DFT results

r²SCAN gives Ca2LaRuO6 in Pc (at 600 K) a lattice thermal conductivity of 1.4 W m⁻¹ K⁻¹, an isotopically pure κph of 1.4 W m⁻¹ K⁻¹, a lattice thermal conductivity at a grain size of 100 nm of 1.3 W m⁻¹ K⁻¹, a phonon thermal diffusivity of 0.47 mm²/s, a constant-volume heat capacity of 2.95 MJ/(m³ K) and a specific-heat-weighted anharmonic phonon linewidth in percent of frequency of 7.3.
optB88-vdW predicts that Li2TeI6 in P-31m (remark: doubtful) has an effective mass of electrons of 0.50 m_0.
r²SCAN gives 121Sb Mössbauer spectroscopy of Li₇SbO₆ in R3, rhombohedral a Sb isomer shift relative to InSb of 8.03 mm/s, an antimony nuclear quadrupole coupling e²Qq of 0.53 mm/s, a principal EFG component Vzz at the Sb site of -1.21 ×10²¹ V/m² and an electric field gradient asymmetry η at the antimony nucleus of 0.00.
r2SCAN, against HSE06's band edges gives a substitutional W impurity at the P site (W_P) in magnesium phosphide MgP₂ in Pna2₁, orthorhombic an EC − ED of 1.22 eV, an acceptor CTL w.r.t. VBM of 1.37 eV and a deepest defect transition level, from the nearer of the VBM and CBM of 0.82 eV.
r2SCAN with HSE06 band edges gives N on O's site in Mg3ZnO4 in Cmmm (site 4h at 0.25 0 0.5, in the growth that favours it most) a defect formation energy ΔHD,q (q = 0, EF = EV) of 3.17 eV and a defect formation energy ΔHD,q (q = -1, EF = EV) of 5.37 eV.
r²SCAN gives Ba₇Ru₄O₁₅Br₂ in R3̄m, rhombohedral a magnetic moment of 0.07 Bohr magnetons per atom.
r²SCAN predicts that the lanthanum platinum gallium oxide La₃PtGa₅O₁₄ in P321, trigonal has a hull distance of 0.0 meV atom⁻¹, a cohesive energy Ec of 5.59 eV/atom, a crystallographic density Dx of 6.46 g/cm3 and a formation enthalpy with spin-orbit coupling of -2.487 eV/atom.
HSE gives the lutetium copper zinc arsenide LuCuZnAs₂ in Pnma, orthorhombic a calculated Eg (direct) of 0.44 eV.
r2SCAN + SOC predicts that the radium iron selenide RaFe₂Se₄ in I4/m, tetragonal has an orbital contribution to the Fe magnetic moment with spins oriented along the c axis of 0.065 Bohr magnetons.
r2SCAN + SOC predicts that free carriers (electrons) in cesium gold sulfide CsAuS in Cmcm, orthorhombic has a Seebeck coefficient S at room temperature and doping concentration 1e+18 cm⁻³ of -453 uV/K, a Seebeck coefficient S at room temperature and doping concentration 1e+19 cm⁻³ of -258 uV/K, a Seebeck coefficient S at room temperature and doping concentration 1e+20 cm⁻³ of -89 uV/K and a Seebeck coefficient S at room temperature and doping concentration 1e+21 cm⁻³ of -37 uV/K.
r2SCAN+rVV10 gives HfTeS in C2/m, monoclinic a volume of 28.0 Å³ per atom.
r²SCAN predicts that ThTl intermetallic in Pbcm, orthorhombic has an unscreened intraband plasma energy of 1.89 eV, an unscreened plasma energy (minimum over polarisation directions) of 1.32 eV, a lowest volume plasmon energy Ep of 12.31 eV, a plasmonic quality factor −ε1/ε2 at 633 nm of 0.24, a solar absorptance αs (opaque) of 39 % and a light transmittance τv of a 10 nm layer of 21 %.
r2SCAN+rVV10 gives the sodium strontium phosphide NaSrP in P6̄2m, hexagonal a Na root mean square displacement (1D RMSD) at 298 K of 0.118 Å, a Sr root mean square displacement (1D RMSD) at 298 K of 0.101 Å and a P root mean square displacement (1D RMSD) at 298 K of 0.096 Å.
r2SCAN+rVV10 gives Sr₂Al₂SiO₇ in P2₁, monoclinic a crystallographic density Dx of 3.82 g/cm3, an energy above the convex hull of competing phases of -9 meV atom⁻¹ and a cohesive energy Ec of 6.39 eV/atom.
r²SCAN predicts that AlB2-type tantalum diboride in P6/mmm, hexagonal (-1.5% biaxial strain in the (10-10) plane) has a volume of 9.0 Å³ per atom. Measurements on unstrained TaB2 (P6/mmm) find a volume of 8.90 Å³/atom (diffraction).
HSE predicts that ordered InSb₀.₂₅P₀.₇₅ in Amm2, orthorhombic has a calculated band gap Eg of 0.30 eV.
r²SCAN predicts that the ytterbium ruthenium boride YbRu₃B₂ in P6/mmm, hexagonal has an Yb-5d N(EF) per eV per Yb atom of 0.21, an Yb-4f N(EF) per eV per Yb atom of 1.87, a Ru-4d N(EF) per eV per Ru atom of 1.13 and a B-2p N(EF) per eV per B atom of 0.13.
r²SCAN predicts that the sodium lutetium fluoride Na₂LuF₆ in P1, triclinic has an E_f of -3.25 eV/atom.
r2SCAN+rVV10 with HSE06 band edges gives the body-centered cubic V(110)/tetragonal Dy₂O₂Te(101) interface (remark: this method failed a lab check: a barrier's change between two metals on one substrate; 4f levels left out) an electron Schottky barrier of -0.0859 eV and a hole Schottky barrier of 1.75 eV.
r²SCAN predicts that TmB₂C₂ in P4/mbm, tetragonal has an unscreened intraband plasma energy of 5.35 eV, a lowest volume plasmon energy Ep of 1.72 eV, an energy width of the transparent range above the plasmon of 0.00 eV, a solar absorptance αs (opaque) of 46 %, a light transmittance τv of a 10 nm layer of 64 % and an energy width ΔE of the hyperbolic window of 0.17 eV.
GGA-PBEsol gives Y₃ZnGa₂ intermetallic in I4/mmm, tetragonal (I4/mmm order with 56% unlike pairs) a volume of 21.8 Å³ per atom.
HSE gives Ta₅W intermetallic in P3̄m1, trigonal (at 8 GPa) a volume of 17.1 Å³ per atom.
r²SCAN predicts that Sr₂Au₇Sn intermetallic in P4̄m2, tetragonal has an unscreened intraband plasma energy of 4.34 eV, an unscreened plasma energy (minimum over polarisation directions) of 3.39 eV, a plasmonic quality factor −ε1/ε2 at 633 nm of 0.59, a solar absorptance αs (opaque) of 34 %, a light transmittance τv of a 10 nm layer of 40 % and an energy width ΔE of the hyperbolic window of 0.00 eV.
EAM (force field) gives C14 TaCo2 in P63/mmc (+0.5% biaxial strain in the (0001) plane) a volume of 13.1 Å³ per atom. In experiments on unstrained TaCo2 (Fd-3m), the volume is 12.59 Å³/atom (diffraction).